DFT results

- Hg₂Pt₃ (space group P3̄m1): MS0 computed band gap 0.0 eV
- CdNa₂STe (space group P3m1), shear strain of +2.25% between the [11̄00] and [0001] directions: DD-r2SCANH computed band gap 2.8 eV
- Ba2V4Te3O18 (space group C2/c): r2SCAN meta-GGA computed band gap 3.2 eV
- hexagonal gallium(III) phosphide: r2SCAN meta-GGA computed band gap 1.7 eV [experimental value: GaP (P63mc): band gap = 2.19 eV (nanostructure, film, 10 K, photoluminescence excitation)]
- RbSrCuF6 (space group Imma): HSE06 hybrid DFT computed band gap 3.5 eV
- AlCo₂Si₂ (space group P3̄m1), -3% biaxial strain parallel to (0001), zero out-of-plane strain: r2SCAN meta-GGA computed band gap 0.0 eV
- CaAg3Ga2 (space group P6/mmm): DFT-LDA computed band gap 0.0 eV
- Cr (space group Im-3m): r2SCAN meta-GGA computed band gap 0.0 eV [experimental value: band gap = 0 eV (a metal, no gap)]
- Ru4Cu3NiP4 (space group P-43m): DFT (PBEsol) computed band gap 0.0 eV
- Np₂PbLiO₈ (space group C2/m): HSE06 hybrid DFT computed band gap 0.0 eV
- AlLuZnSe₄ (space group I4̄): HSE06 hybrid DFT computed band gap 3.5 eV
- CdZnSe2 (space group Pna21), on the lattice of CdZnS2: HSE06 hybrid DFT computed band gap 2.4 eV [experimental value: unstrained CdZnSe2 (alloy, F-43m): band gap = 2.1 eV (experimental value quoted from Adachi's 2009 compilation)]
- CaCl₂F₂ (space group C2/m): HSE06 hybrid DFT computed band gap 4.3 eV
- W₂TaS₆ (space group Cm): vdW-DF computed band gap 0.0 eV
- CsGeI3 (space group R3m): vdW-DF3-opt2 computed band gap 0.7 eV [experimental value: band gap = 1.6 eV]
- Ga₈Cu (space group I4/mmm): r2SCAN meta-GGA computed band gap 0.0 eV